Li2CdSiS4 in I-4 by DFT-HSE06 => computed band gap 4.35 eV; vs experiment: Li2CdSiS4 (orthorhombic, Pmn21): band gap = 3.76 eV
trigonal Ba1 P2 S8 Ti1 in P-3 by DFT-HSE06 => computed band gap 1.56 eV
monoclinic C18H24N6NiS4 in C2 by r2SCAN+rVV10 => computed band gap 1.56 eV
tetragonal Bi1 Mo2 O7 in P4/nbm by r2SCAN+rVV10 => computed band gap 0.00 eV
rhombohedral F6 Sc1 Tl1 in R-3 by DFT-HSE06 => computed band gap 6.10 eV
Ti2Nb3Ru5 in P4/mmm, at 5 GPa by DFT-PBEsol => computed band gap 0.00 eV
TiMnRhGe in F-43m, +1.6% biaxial strain in the (001) plane by HISS => computed band gap 1.09 eV
double perovskite Ba2CoWO6 by B3LYP => computed band gap 3.21 eV; vs experiment: band gap = 2.46 eV (powder, diffuse reflectance)
Cu2InAlS2TeSe in P1, 2 + 2 superlattice by CAM-B3LYP => computed band gap 4.19 eV
C19H12BrN in P-1 by DFT-HSE06 => computed band gap 3.37 eV
tetragonal As1 Ca2 K2 P1 in P4mm by DFT-PBEsol => computed band gap 1.54 eV
MoxW1−xSe2 (x = 0.743) in R3m, disordered solid solution by DFT-HSE06 => computed band gap 1.44 eV
PaU2O8 in Pmma by DFT-HSE06 => computed band gap 2.57 eV
orthorhombic Mn1 O8 Sr4 Ta1 in Cmmm by DFT-HSE06 => computed band gap 2.53 eV
monoclinic Bi1 Ca4 O13 P3 in P21/m by DFT-r2SCAN => computed band gap 4.52 eV
orthorhombic S4 Sr2 Th1 in Pbam by DFT-HSE06 => computed band gap 3.50 eV
monoclinic Al3 B4 O12 Pu1 in C2 by DFT-HSE06 => computed band gap 3.68 eV
orthorhombic Au1 Ga1 La2 Se5 in Cmc21 by DFT-HSE06 => computed band gap 1.10 eV
monoclinic Mg2TiO4 (dimagnesium titanate) in C2 by DFT-HSE06 => computed band gap 5.08 eV
cubic Cu3 S4 V1 in P-43m by DFT-HSE06 => computed band gap 2.05 eV; vs experiment: optical gap = 1.3 eV (at an unstated temperature, by infrared absorption)
tetragonal Br1 C2 Cs1 N2 Ni1 in I4/mmm by r2SCANh => computed band gap 2.87 eV
CClN in Pmmn by PBEsol+D3(BJ) => computed band gap 5.57 eV
orthorhombic Ge2 Hf1 O8 Ti1 in Imm2 by DFT-HSE06 => computed band gap 3.46 eV
Na2CaTi3W3FeCo5As9 in Cm by DFT-HSE06 => computed band gap 0.96 eV